Computed values

| Formula | Space group | Case | observed | Functional | Remark | Result |
|---|---|---|---|---|---|---|
| ZrTi2Ni2Pd2As4 | Pm | - | - | r2SCAN | - | volume per atom 16.1 Å³/atom |
| ZnNiTa | Pmma | - | - | r2SCAN | - | n(Ta 5d) per atom summed over filled states 4.4; occupied Ta 5d band center relative to the Fermi level -2.62 eV; n(Ni 3d) per atom summed over filled states 8.8; occupied Ni 3d band center relative to the Fermi level -2.35 eV; n(Zn 3d) per atom summed over filled states 9.9; occupied Zn 3d band center relative to the Fermi level -7.71 eV |
| YSb3Te6 | P2_1/m | - | - | HSE06, with r2SCAN's spin-orbit correction | - | calculated band-gap energy (E_g) in the PV cell 0.55 eV |
| GaPd3Mg2 | Cmmm | - | - | r2SCAN | - | volume per atom 15.2 Å³/atom |
| TiScN(111) surface | F-43m | - | - | r2SCAN | - | E_surf 2.04 J/m^2 |
| GaRuMo6 | Pm-3 | - | - | r2SCAN | - | heat of formation -0.03 eV/atom |
| C16H17NO4SZn | P2_1 | - | - | r2SCAN+rVV10 | - | EFG tensor eigenvalue V_zz for N -4.77 ×10²¹ V/m²; η_Q(N) 0.68; unsigned quadrupole coupling constant (QCC) of N 2.36 MHz; position of the highest-frequency peak in the nitrogen NQR spectrum 2.16 MHz; EFG tensor eigenvalue V_zz for Zn 5.39 ×10²¹ V/m²; η_Q(Zn) 0.79 |
| 211 MAX phase AlTa2C | - | under biaxial strain of -2% in the (11-20) plane | unstrained AlTa2C (MAX phase, P63/mmc): a = 3.07, c = 13.8 Å; unstrained AlTa2C (P63/mmc): density = 11.82 g/cm³ | r2SCAN | - | cell length a 3.041 angstrom; c lattice constant 13.65 angstrom; ρ 11.96 g/cm³; average distance from each atom to its closest neighbor 2.313 angstrom; d_min(C–first shell) 2.151 angstrom; longest C–neighbour distance in the first coordination sphere 2.175 angstrom |
| Al2ZnGeSb4 | Pmn2_1 | - | - | r2SCAN+rVV10 | - | LTC in the direction of easiest heat flow at room temperature from the phonon Boltzmann equation at the r2SCAN level 23.38 W/(m K) |
| P21/c HfO2(111) on P-4m2 AlInAs2(100) [zincblende (110)] | - | - | - | r2SCAN+rVV10 | - | separation work 1.15 J/m^2; shortest distance across the interface 1.83 angstrom; interfacial dipole -1.02 eV |
| CuY2KS4 | Cmcm | - | - | r2SCAN + spin-orbit coupling | The undoped crystal's own electrons and holes change the coefficient by 10 μV/K or more up to 10¹⁸ per cm³ at 900 K, and the second set's often at heavier doping and lower temperature too. Those values hang on the gap, and on giving electrons and holes the same relaxation time. r2SCAN usually makes a gap too narrow | number density of carriers of each sign without doping at 600 K 1.2e+15 per cm³; number density of carriers of each sign without doping at 900 K 1.2e+17 per cm³ |
| Tl2InPaTe4 | P2/m | - | - | r2SCAN+rVV10 | - | average QTAIM charge of Tl 0.46 e; average QTAIM charge of In 0.68 e; average QTAIM charge of Pa 1.82 e; average QTAIM charge of Te -0.86 e |
| B3P2Sb | P3m1 | - | - | HSE06 | - | calculated min. direct gap 1.909 eV |
| aluminum(100)/WSi2N4 monolayer junction | - | - | - | r2SCAN+rVV10 | - | ideal work of separation (unrelaxed) 0.292 J/m^2; monolayer–substrate separation 3.649 angstrom; work function Φ of the contact 4.370 eV; vacuum-level shift ΔE_vac upon sheet adsorption -0.263 eV |
| WMoB | P4/mbm | superlattice period 1 + 1 | - | r2SCAN+SOC | - | volume per atom 12.2 Å³/atom |
| Zn5Ni | P-62m | - | - | r2SCAN | - | Ni–Zn nearest-neighbor distance 2.58 angstrom; NN Zn–Zn separation 2.59 angstrom |
| Au(001) on B-ended Mo2B(001) (CuAl2 structure) | - | - | - | r2SCAN+rVV10 | - | ideal work of separation (W_sep) 2.86 J/m^2; W_adh (upper limit 2 × metal surface energy) 2.79 J/m^2; contact angle θ 0 degrees; equilibrium interfacial distance d_0 1.62 angstrom |
| Sc3PS2 | Immm | - | - | r2SCAN | - | r2SCAN resistivity of a square wire of width 8 nm at room temperature, including any spin-orbit correction 24.6 μΩ-cm; Drude momentum relaxation time of electrons at room temperature in r2SCAN, with any spin-orbit coupling correction included 9.8 fs; phonon-limited resistivity at 77 K from the Ziman formula (r2SCAN, including any spin-orbit correction) 1.93 μΩ-cm; ω_p (r2SCAN + SOC correction, if any) 5.17 eV; r2SCAN phonon-limited temperature coefficient of resistivity α at room temperature with any correction for spin-orbit coupling 0.388 % per K; resistivity anisotropy ρ_max/ρ_min (r2SCAN, with any spin-orbit correction) 1.51 |
| ScYF6 | Fm-3m | - | - | HSE06 | doubtful: it includes the strain energy of another functional's geometry | heat of formation -4.28 eV/atom |
| rhombohedral RbDyS2(0001) on PbFCl-type lanthanum fluorosulfide (001) | - | - | - | r2SCAN+rVV10 with HSE06 band edges | 4f levels left out | valence band offset E_v(RbDyS2) − E_v(LaSF) 2.21 eV; conduction band offset E_c(RbDyS2) − E_c(LaSF) 2.99 eV |
| CuThSb | P-6m2 | - | - | r2SCAN | - | volume per atom 23.4 Å³/atom |
| In6Pd5Rh | Cmmm | - | - | r2SCAN | - | imaginary part of the interband dielectric function at 0.5 eV 49; imaginary part of the interband dielectric function at 0.75 eV 16; imaginary part of the interband dielectric function at 1 eV 6.4; imaginary part of the interband dielectric function at 1.25 eV 3.6; imaginary part of the interband dielectric function at 1.5 eV 2.7; imaginary part of the interband dielectric function at 2 eV 5.0 |
| rock-salt yttrium antimonide | - | - | volume = 29.28 Å³/atom (diffraction) | r2SCAN | - | volume per atom 29.9 Å³/atom |
| TaSc2LiN4 | Fmm2 | - | - | r2SCAN | - | splitting of the top two valence bands 1.61 eV |
| lithium metatitanate (Li2TiO3) | C2/c | (010)-oriented surface, slab thickness = 4.3 Å | - | r2SCAN | - | surface electron affinity χ 3.68 eV |
| Ga2Ag2Ba | I4/mmm | - | - | r2SCAN | - | bulk modulus B 56 GPa |
| YKGeS4 | P2_1 | T = 300 K | - | r2SCAN+rVV10 | - | phonon frequency at 50% of cumulative κ_lat (grain size 100 nm) 44 cm^-1; phonon frequency at 90% of cumulative κ_lat (grain size 100 nm) 168 cm^-1 |
| AlCo2ZrSc(001) surface | Imm2 | outermost layer Sc, subsurface Co2Al | - | r2SCAN | - | vacuum work function 2.59 eV |
| Ga4As3N | P-43m | - | - | r2SCAN | - | solar absorptance of an opaque sample 70 %; light transmittance τ_v of a 10 nm layer 64 %; interband ε_2 averaged over 800–2500 nm 2.9 |
| URb2Cs3O6 | C2/m | - | - | HSE06 | - | largest unsigned sphere-projected magnetic moment among oxygen sites 0.15 Bohr magnetons |
| B3As2Sb | I-4m2 | +2.25% shear deformation between [001] and [110] | - | r2SCAN | - | lowest ω_opt(Γ) (< 0 if imaginary) 139.3 cm^-1; mean κ_lat (T = 300 K) 300.9 W/(m K); in-plane (⊥ c) lattice thermal conductivity at room temperature 365.2 W/(m K); direction-averaged lattice contribution to the thermal conductivity at room temperature with every element isotopically pure 375.8 W/(m K) |
| ThBaBr6 | Pmma | Br_i, in the growth regime where the defect forms most readily | - | r2SCAN+rVV10 with HSE06 band edges | - | defect formation enthalpy with the Fermi energy at midgap 1.93 eV |